Reported measurements

- C3HClS (P21/c, 48 atoms per cell, 123 K, diffraction): unit-cell volume (measured) 717 Å³, or 14.94 Å³ per atom
- C6H4Cl5Mo2Se4 (R-3, hexagonal axes, 189 atoms per cell, 100 K, diffraction): unit-cell volume (measured) 3503 Å³, or 18.54 Å³ per atom
- Ba13Si6Sn8As22 (I-42m, Z = 2, 296 K, diffraction): unit-cell volume (measured) 2843 Å³, or 29.01 Å³ per atom
- Tb2Fe3Si5 (Sc2Fe3Si5 type, P4/mnc, 40 atoms per cell): unit-cell volume (measured) 596.1 Å³, or 14.90 Å³ per atom
- Y3Ru (Pnma, 16 atoms per cell, single crystal, single-crystal X-ray diffraction): unit-cell volume (measured) 429.6 Å³, or 26.85 Å³ per atom
- Hf (α, hcp, P63/mmc, 2 atoms per cell): unit-cell volume (measured) 44.64 Å³, or 22.32 Å³ per atom
- Tm3Ni2In4 (P-6, Z = 1, Guinier powder XRD): unit-cell volume (measured) 187.4 Å³, or 20.83 Å³ per atom
- Ba5Ta2Nb2O15 (alloy, P-3m1, Z = 1, 298 K, powder X-ray diffraction): unit-cell volume (measured) 343.2 Å³, or 14.30 Å³ per atom
- Mg3As2 (hexagonal high-temperature modification, P-3m1, Z = 1): unit-cell volume (measured) 105.9 Å³, or 21.18 Å³ per atom
- BiIO (P4/nmm, 6 atoms per cell, 295 K, diffraction): unit-cell volume (measured) 146 Å³, or 24.34 Å³ per atom
- GeB5H11C3 (P2/c, 80 atoms per cell, 298 K, diffraction): unit-cell volume (measured) 799.2 Å³, or 9.99 Å³ per atom
- N (cubic, Pa-3, 8 atoms per cell): unit-cell volume (measured) 181.3 Å³, or 22.67 Å³ per atom
- KCaBe2B2O6F (P-31c, Z = 2, 293 K, diffraction): unit-cell volume (measured) 279.1 Å³, or 10.73 Å³ per atom
- KVOPO4 (Pna21, Z = 8, 300 K, Pna21 setting, powder XRD): unit-cell volume (measured) 853.4 Å³, or 13.33 Å³ per atom
- NaZnSb (tetragonal PbClF (Cu2Sb) type, P4/nmm, 6 atoms per cell, single crystal, 173 K, single-crystal X-ray diffraction): unit-cell volume (measured) 146.1 Å³, or 24.35 Å³ per atom
- EuSe (cubic, Fm-3m, Z = 4, 298.15 K): unit-cell volume (measured) 237.6 Å³, or 29.70 Å³ per atom
- V2CoP2H8O14 (I4/m, 54 atoms per cell, 296 K, diffraction): unit-cell volume (measured) 541.6 Å³, or 10.03 Å³ per atom
- Sr2MgH6 (P-3m1, Z = 1, 293 K, powder diffraction): unit-cell volume (measured) 111.7 Å³, or 12.41 Å³ per atom
- WCl6 (R-3, hexagonal axes, 21 atoms per cell, diffraction): unit-cell volume (measured) 535.4 Å³, or 25.50 Å³ per atom
- C10H19NO6 (P1, 36 atoms per cell, 120 K, diffraction): unit-cell volume (measured) 280.2 Å³, or 7.78 Å³ per atom
- Rb2Li14Pr3O14 (Immm, Z = 2, diffraction): unit-cell volume (measured) 787.3 Å³, or 11.93 Å³ per atom
- KHO (P21/c, 12 atoms per cell, diffraction): unit-cell volume (measured) 168.5 Å³, or 14.04 Å³ per atom
- TbB4 (P4/mbm, Z = 4): unit-cell volume (measured) 204.9 Å³, or 10.25 Å³ per atom
- Na2La2Ti3O10 (I4/mmm, 34 atoms per cell, diffraction): unit-cell volume (measured) 420.3 Å³, or 12.36 Å³ per atom